When AgNaO [I4/mmm, tetragonal] is calculated with r2SCAN+rVV10, the magnetic moment is 0.00 μB per atom.

When (C2H6OS)(CH2Cl2) [P-1, triclinic] is calculated with r2SCAN+rVV10, the distance to the next valence band is 0.01 eV.

We ran DFT-r2SCAN on Pd2Rh3Fe3 [Immm, orthorhombic] and found that its plasma frequency is 4.96 eV, its rms Fermi velocity is 4.87 ×10⁵ m/s, its resistivity times mean free path is 13.3 ×10⁻¹⁶ Ω m², its lowest plasma frequency is 4.83 eV, its highest plasma frequency is 5.13 eV and its resistivity times mean free path along best axis is 10.9 ×10⁻¹⁶ Ω m².

When Ga3Sr2Si4 [C2/m, monoclinic] is calculated with DFT-r2SCAN, the density is 4.01 g/cm³, the energy above competing phases is 79 meV/atom, the cohesive energy is 3.75 eV/atom and the states at Fermi level is 0.18 per eV per atom.

We ran DFT-r2SCAN on the (111) surface plane of L12 Zn3Ti [Pm-3m, cubic] (terminated by Zn3Ti over Zn3Ti) and found that its moment within spheres of topmost atoms (Ti) is 1.33 μB.

When ordered ZnGe0.5Si0.5As2 [I-4, tetragonal] is calculated with DFT-r2SCAN, the field gradient Vzz (Ge) is -0.062 ×10²¹ V/m², the field gradient's asymmetry (Ge) is 0.00, the quadrupole coupling size (Ge) is 0.294 MHz, the highest NQR line (Ge) is 0.049 MHz, the field gradient Vzz (Si) is 0.117 ×10²¹ V/m² and the field gradient's asymmetry (Si) is 0.00.

We ran r2SCAN+rVV10 on GaCl [C2/m] and found that its energy above hull is 44 meV/atom, its cohesive energy is 3.07 eV/atom and its density is 3.29 g/cm³.

When SnHgK2I6 [R3, rhombohedral] is calculated with r2SCAN+rVV10, the electrons per atom (filled shells, K 3p) is 6.0, the band centre from the valence band top (filled shells, K 3p) is -13.36 eV, the electrons per atom (filled shells, Hg 5d) is 10, the band centre from the valence band top (filled shells, Hg 5d) is -6.81 eV, the electrons per atom (filled shells, Sn 5s) is 1.9 and the band centre from the valence band top (filled shells, Sn 5s) is -5.12 eV.

When ordered MgS0.2Se0.8 [I4/mmm, tetragonal] (-0.75% biaxial strain in the (001) plane) is calculated with DFT (LDA), the mean electronic relative permittivity is 6.497, the long-wavelength refractive index (mean over directions) is 2.549 and the birefringence (extraordinary less ordinary index) is 0.003.

When SnAl3In2Sr5 [P-6m2, hexagonal] is calculated with DFT-r2SCAN, the quadrupole coupling size (Al) is 2.31 MHz, the highest NQR line (Al) is 0.684 MHz, the field gradient Vzz (Sn) is 3.75 ×10²¹ V/m² and the field gradient's asymmetry (Sn) is 0.00.

In the lab, unstrained Mn2AlB2 (Cmmm) shows a band gap of 0 eV (metallic, no gap). We ran HISS on Mn2AlB2 MAB phase [Cmmm] (-1% uniaxial strain along [001]) and found that its computed band gap is 0.00 eV.

When n-type carriers in NiLi2O2 [Immm, orthorhombic] is calculated with HSE06 with spin–orbit coupling, the Seebeck coefficient at 900 K (doping 1e+18 per cm³) is -794 μV/K, the Seebeck coefficient at 900 K (doping 1e+19 per cm³) is -596 μV/K, the Seebeck coefficient at 900 K (doping 1e+20 per cm³) is -398 μV/K and the Seebeck coefficient at 900 K (doping 1e+21 per cm³) is -211 μV/K.

When the Nb (110)/SnS monolayer contact is calculated with r2SCAN+rVV10 (remark: the sheet didn't stay whole), the unrelaxed work of separation is 4.87 J/m², the work function of the contact is 4.70 eV and the change of vacuum level on adding the sheet is -0.176 eV.

When n-type carriers in ScLa2SbO7 [Imma, orthorhombic] is calculated with HSE06 with spin–orbit coupling, the highest power factor over relaxation time (300 K) is 3.0 ×10¹⁰ W/(m K² s), the highest power factor over relaxation time (600 K) is 8.0 ×10¹⁰ W/(m K² s) and the highest power factor over relaxation time (900 K) is 14 ×10¹⁰ W/(m K² s).

When TiNb3C2As2 [P3m1] is calculated with DFT-r2SCAN, the volume is 14.1 Å³ per atom.

We ran r2SCAN with HSE06 band edges on a Li monovacancy in GaLiK2F6 [Fm-3m, cubic] (remark: further charges may be stable) and found that its emission width at 300 K (electron capture at charge 0) is 0.99 eV.

When the (010) surface plane of Ca3C3Cl2 [Cmcm, orthorhombic] (terminated by a half layer of Cl over Cl, from the bulk band edges) is calculated with DFT-r2SCAN, the surface ionization energy is 4.79 eV.

When orthorhombic Mo3Lu2O12 is calculated with DFT-r2SCAN, the elastic constant (C44) is 28.7 GPa, the elastic constant (C55) is 13.4 GPa and the elastic constant (C66) is 13.3 GPa.

We ran DFT-r2SCAN on Ni8TiSc3 [R3m, rhombohedral] and found that its interband ε2 (3 eV) is 14 and its interband ε2 (5 eV) is 7.9.

When Ga3Pd5Ba [Cmcm, orthorhombic] is calculated with DFT-r2SCAN, the unscreened plasma energy of free electrons is 3.63 eV, the least unscreened plasma energy over polarisations is 3.09 eV, the plasmonic quality −ε1/ε2 at 633 nm is 0.40, the sunlight absorbed by an opaque piece is 37 %, the daylight through a 10 nm film is 29 % and the width of hyperbolic range is 0.00 eV.

When a-SbTeSe (atomic ratio Sb:Te:Se = 42:23:35) is calculated with r2SCAN+rVV10 (remark: a learned potential made the glass), the density is 5.523 g/cm³, the Young's modulus is 20.832 GPa, the mean coordination is 2.593, the mean bond length is 2.756 Å and the formation energy is -0.110 eV/atom.

When Mg2Sb2O7 [C2/m, monoclinic] is calculated with DFT-r2SCAN, the electron effective mass is 0.37 electron masses.

We ran r2SCAN+U on CsCuBrF2 [Cmcm] and found that its field gradient Vzz (Cs) is 6.93 ×10²¹ V/m², its field gradient's asymmetry (Cs) is 0.79, its quadrupole coupling size (Cs) is 0.575 MHz, its highest NQR line (Cs) is 0.115 MHz, its field gradient Vzz (Cu) is 12.6 ×10²¹ V/m² and its field gradient's asymmetry (Cu) is 0.01.

When RuRb2CsF6 [Pmmn, orthorhombic] is calculated with DFT-r2SCAN, the energy above hull is 35 meV/atom, the cohesive energy is 3.96 eV/atom and the density is 3.99 g/cm³.

When AlIr2HfLa [I-4m2, tetragonal] is calculated with DFT-r2SCAN, the field gradient Vzz (La) is 9.82 ×10²¹ V/m², the field gradient's asymmetry (La) is 0.00, the quadrupole coupling size (La) is 48.9 MHz, the highest NQR line (La) is 10.5 MHz and the field gradient's asymmetry (Hf) is 0.00.

When NiZr2Si3 [Fmmm, orthorhombic] is calculated with DFT-r2SCAN, the elastic constant (C11) is 222 GPa, the elastic constant (C12) is 78.1 GPa, the elastic constant (C13) is 82.0 GPa, the elastic constant (C22) is 329 GPa, the elastic constant (C23) is 125 GPa and the elastic constant (C33) is 322 GPa.

When B2O3 [R-3, rhombohedral] is calculated with optB86b-vdW, the barrier to sliding is 1.93 meV/Å².

When ZrTe5 [Cmcm, orthorhombic] is calculated with HSE06 with spin–orbit coupling, the undoped Seebeck coefficient with scattering by density of states (300 K) is 56 μV/K and the undoped Seebeck coefficient with scattering by density of states (900 K) is 47 μV/K.

We ran DFT-r2SCAN on Fe2TbB2 [I4/mmm, tetragonal] (remark: In frozen waves, with the same functional and other k-points, the mode nearest to the one at 322 cm⁻¹ lies at 306, so that frequency is doubtful) and found that its percent change of axes for 1 percent of volume (a) is 0.26 and its percent change of axes for 1 percent of volume (c) is 0.49.

When Ni2TaSe3 [P21/m, monoclinic] is calculated with r2SCAN+rVV10 (remark: the magnetic order is undecided), the largest atomic moment is 0.23 μB, the magnetisation is 0.00 T, the size of the spin polarisation at Fermi level is 0.00 % and the lead of parallel spins over the best other order is -2 meV per magnetic atom.

When AgCuY [C2/m, monoclinic] is calculated with DFT-r2SCAN, the interband ε2 (0.5 eV) is 59, the interband ε2 (0.75 eV) is 47, the interband ε2 (1 eV) is 40, the interband ε2 (1.25 eV) is 31, the interband ε2 (1.5 eV) is 20 and the interband ε2 (2 eV) is 12.

When Zn2TiSc [P4/mmm, tetragonal] is calculated with DFT-r2SCAN, the electrons per atom (filled shells, Sc 3d) is 2.2, the band centre from the Fermi level (filled shells, Sc 3d) is -1.56 eV, the electrons per atom (filled shells, Ti 3d) is 3.2, the band centre from the Fermi level (filled shells, Ti 3d) is -1.30 eV, the electrons per atom (filled shells, Zn 3d) is 9.9 and the band centre from the Fermi level (filled shells, Zn 3d) is -7.23 eV.